Calculated properties

[PET-OMAD] cubic NaCdBi (space group F-43m, No. 216): (∂P/∂T)_V at 300 K (MLIP) = 2.36 MPa/K
[rev-vdW-DF2] rhombohedral GeSb2SeTe3 (space group R3m, No. 160), 2D form, number of layers: 1: cleavage energy E_cl = 0.43 J/m²
[PBE] tetragonal Ta5As4 (space group I4/m, No. 87): crystallographic density D_x = 11.87 g/cc, energy above the convex hull of competing phases = -24 meV per atom, cohesive energy (E_coh) = 6.36 eV per atom, DOS at E_F = 0.33 per eV per atom
[r²SCAN] ReWS4, 2D form: DOS within ~0.4 eV of E_F = 0.408 states/eV per atom
[r²SCAN] hexagonal LiCu3Zn2 (space group P-62m, No. 189): crystallographic density D_x = 7.40 g/cc, energy above the convex hull of competing phases = 32 meV per atom, cohesive energy (E_coh) = 2.79 eV per atom, DOS at E_F = 0.26 per eV per atom
[PBE] tetragonal Na2HgO2 (space group I4/mmm, No. 139): average volume per atom = 16.2 Å^3/atom; vs observed: volume = 15.49 Å³/atom (diffraction)
[r2SCAN+rVV10] orthorhombic YSc2Se3I3 (space group Pmmn, No. 59): effective hole mass m_h* along the direction of largest mass = 1.34 m_0, vertical energy spacing from the valence band edge to the next band below = 0.10 eV, minimum energy separation to the next conduction band for states near the CBM = 0.00 eV, smallest energy separation to the next band among states near the valence band maximum = 0.05 eV, energy separation between the CBM and the opposite-spin conduction band edge = 0.00 eV, splitting between the spin-up and spin-down valence band maxima = 0.00 eV
[PW91] BeTe (space group F-43m): m_h* (harmonic average over directions) = 0.282 m_0
[PBE] orthorhombic HfTi3O8 (space group Cmmm, No. 65): calculated lowest direct bandgap = 2.016 eV
[rVV10] monoclinic AgBP2S6 (space group C2, No. 5), 2D form, number of layers: 1: cleavage energy E_cl = 0.29 J/m²
[r²SCAN] Ir3Ge7-type molybdenum antimonide: magnetic moment = 0.00 Bohr magnetons per atom
[r²SCAN] SrCr2S4 (space group Imma): highest magnetic moment on any atom = 2.90 μ_B, μ_0M = 0.48 T, FM stabilisation energy against the most favourable competing order = 24 meV per magnetic atom
[PBE] CsMnTe2 (space group I-4m2): calculated band gap = 0.00 eV
[PBE] Ti3Al (space group P63/mmc): G = 61 GPa, Young's modulus of elasticity = 155 GPa; vs observed: shear modulus = 59 GPa, Young's modulus = 145 GPa (α2)
[r²SCAN] rhombohedral Ba2CrNbO6 (space group R3m, No. 160): crystallographic density D_x = 6.19 g/cc, energy above the convex hull of competing phases = 30 meV per atom, cohesive energy (E_coh) = 6.13 eV per atom
[PET-OMAD, quasi-harmonic to first order, on a structure that the potential relaxed and DFT didn't] orthorhombic Cu2In3Sn (space group Fmm2, No. 42): orientationally averaged coefficient of linear thermal expansion α at 300 K from a machine-learned interatomic potential = 25.8 ppm/°C, a-axis CTE at 300 K (MLIP) = 20.7 ppm/°C, b-axis CTE at 300 K (ML potential) = 31.2 ppm/°C, thermal expansion coefficient along the c axis at 300 K from a machine-learned potential = 25.6 ppm/°C
[HSE06] orthorhombic Cu2SiS3 (space group Imm2, No. 44): formation energy from the elements = -0.57 eV per atom
[r2SCAN+rVV10] Ag2SeO4 (space group Fddd): average volume per atom = 13.9 Å^3/atom; vs observed: volume = 14.60 Å³/atom (diffraction)
[PBEsol on HSE06 bands + SOC] wurtzite aluminum nitride (space group P63mc, No. 186), (0001) in-plane biaxial strain of +4.5%: direction-averaged μ_e at 300 K = 517.0 cm2/V·s, average in-plane electron mobility at 300 K (strain plane) = 639.0 cm2/V·s, out-of-plane electron mobility at 300 K under in-plane strain = 273.1 cm2/V·s, hole mobility μ_h at 300 K (averaged over directions) = 80.67 cm2/V·s, average hole mobility in the strained plane at 300 K = 53.61 cm2/V·s, component of the hole mobility tensor normal to the strained plane at 300 K = 134.8 cm2/V·s; vs observed: unstrained AlN (P63mc): electron mobility = 426 cm²/(V s); unstrained AlN (wurtzite, P63mc): hole mobility = 14 cm²/(V s) (highest value)
[LDA] cubic LiSbTe (space group F-43m, No. 216): crystallographic density D_x = 5.91 g/cc, DOS at E_F = 0.43 per eV per atom
[PET-OMAD-S (machine-learned potential)] body-centered cubic potassium: elastic stiffness c11 = 1.21 GPa, elastic stiffness c12 = 6.14 GPa, elastic stiffness c44 = 3.10 GPa, ω_max(Γ) of the simulation cell = 84.67 1/cm; vs observed: C11 = 3.7 GPa (cubic, single crystal, 295 K), C12 = 3.1 GPa (bcc, 298 K), C44 = 1.88 GPa (cubic, single crystal, 295 K)
[LDA] tetragonal LaIr2B2C (space group I4/mmm, No. 139): absorption length at 30.4 nm (TDDFT) = 19.5 nm, absorption length at 58.4 nm (TDDFT) = 6.4 nm, TDDFT reflectance at 30.4 nm = 1.81 %, TDDFT reflectance at 58.4 nm = 14.9 %
[r²SCAN] orthorhombic CrSeCl (space group Pmmn, No. 59) (remark: the magnetic order is undecided): magnetic moment = 1.00 Bohr magnetons per atom
[PBEsol] trigonal GaBP2 (space group P3m1, No. 156), (0001) in-plane biaxial strain of +1%: average volume per atom = 15.8 Å^3/atom
[MACE-MPA-0 (machine-learned potential)] RuB2 (space group Pmmn), +2.4% biaxial strain in the (001) plane: lowest q = 0 optical phonon frequency ν_opt (minus sign if imaginary) = 135.8 1/cm
[HSE (25% exact exchange in Si, 33% in Ge) defect energies with mass action] solid solution of 25% Si in Ge grown at 900 °C and containing 10^19 Ga dopant atoms per cm³ (remark: an upper limit): log₁₀(compensating charge density/cm⁻³) = 12
[r2SCAN+U] cubic iron(III) fluoride (space group Pm-3m, No. 221): crystallographic density D_x = 3.27 g/cc; vs observed: FeF3 (hexagonal): density = 3.52 g/cm³
[r²SCAN] tetragonal SrAg2Ge2 (space group I4/mmm, No. 139): average volume per atom = 21.5 Å^3/atom; vs observed: volume = 21.49 Å³/atom (diffraction)
[r2SCAN+rVV10] ThRh3B2 (space group P6/mmm): spin polarization of the current (negative for minority spin) = 11 %, √⟨v_F²⟩ = 6.66 10⁵ m/s, smallest principal value of the plasma frequency tensor = 3.26 eV, ρλ product = 12.7 10⁻¹⁶ Ω m², ρ × λ (best axis) = 5.9 10⁻¹⁶ Ω m², ρλ along the worst axis = 30.1 10⁻¹⁶ Ω m²
[PBE+D3] K2Te (space group Fm-3m), +2% biaxial strain in the (001) plane, other dimensions held: CBM effective mass = 0.30 m_0
[PBEsol] cubic LiIrAl2 (space group Fm-3m, No. 225) (remark: without LO-TO splitting): top zone-centre optical mode = 447 1/cm
[r2SCAN+U] cubic Sr2CoTiO6 (space group Fm-3m, No. 225) (remark: the magnetic order is undecided): magnetic moment = 0.10 Bohr magnetons per atom